DFT results

1. La$_{2}$Pt$_{6}$Sb (C2/m): r2SCAN meta-GGA electronic density of states N(E$_{F}$) with SO coupling 0.44 per eV per atom
2. Nb$_{3}$AlC$_{2}$ (P6$_{3}$/mmc): r2SCAN meta-GGA phonon energy at which the cumulative resistivity at 77 K reaches 50% of its total 20 meV
3. EuClF (P4/nmm): r2SCAN meta-GGA m$_{e}$* 0.52 mₑ
4. cubic Sc2O3 (Ia-3), at 600 K: r2SCAN meta-GGA median MFP of heat-carrying phonons 31 nm, median phonon group velocity (heat-carrying modes) 4.4 km/s, median phonon scattering time for heat-carrying modes 5.9 ps
5. Sb$_{4}$O$_{2}$S$_{3}$ (P$\bar{1}$): r²SCAN + spin-orbit coupling r2SCAN band gap with spin-orbit coupling 0.77 eV
6. β-SrSi$_{2}$ (I4$_{1}$/amd): r²SCAN + spin-orbit coupling (remark: The undoped crystal's own electrons and holes change the coefficient by 10 μV/K or more up to 10²¹ per cm³ at 300 K, up to 10²¹ at 600 K and up to 10²¹ at 900 K, and the second set's often at heavier doping and lower temperature too. Those values, of which some even have their sign reversed, hang on the overlap, and on giving electrons and holes the same relaxation time. r2SCAN can close a real gap. HSE06 gives these bands no gap) S$_{undoped}$(300 K) -1 μV/K, S$_{undoped}$(600 K) -2 μV/K, S$_{undoped}$(900 K) -3 μV/K
7. In5GaTe8 (I-4), at 2 GPa: HSE06 hybrid DFT calculated band gap E$_{g}$ 0.0 eV
8. SrPd$_{2}$Ag$_{3}$ (P6/mmm): r2SCAN meta-GGA (remark: metallic, and in good metals electrons carry most of the heat) K/G 2.40, speed of sound (longitudinal) 4.03 km/s, transverse wave speed c$_{T}$ 2.09 km/s, average sound velocity 2.34 km/s, θ$_{D}$ 255 K, theoretical minimum κ$_{L}$ 0.62 W/(m K)
9. MgGa2SnAs4 (I-42m): r²SCAN+rVV10 calculated direct band gap with SOC 0.72 eV
10. WSeS (Pnma): HSE06 hybrid DFT calculated direct band gap 1.92 eV [experiment: WSeS (alloy, P63/mmc): optical gap = 1.77 eV (1 layer, micro-photoluminescence peak)]
11. glassy IGTO (In:Ga:Sn = 61:26:13): r²SCAN+rVV10 (remark: a learned potential made the glass; this method failed its lab check; its conductivities tend to be low) 100 K thermal conductivity by the Allen-Feldman (AF) method 0.434 W/(m K), 150 K thermal conductivity by the Allen-Feldman (AF) method 0.572 W/(m K), 200 K thermal conductivity by the Allen-Feldman (AF) method 0.668 W/(m K), 250 K thermal conductivity by the Allen-Feldman (AF) method 0.734 W/(m K), 400 K thermal conductivity by the Allen-Feldman (AF) method 0.836 W/(m K), 500 K thermal conductivity by the Allen-Feldman (AF) method 0.866 W/(m K)
12. CuSi2P3 (Imm2), (001) surface: r2SCAN meta-GGA specific surface energy 1.0 J/m²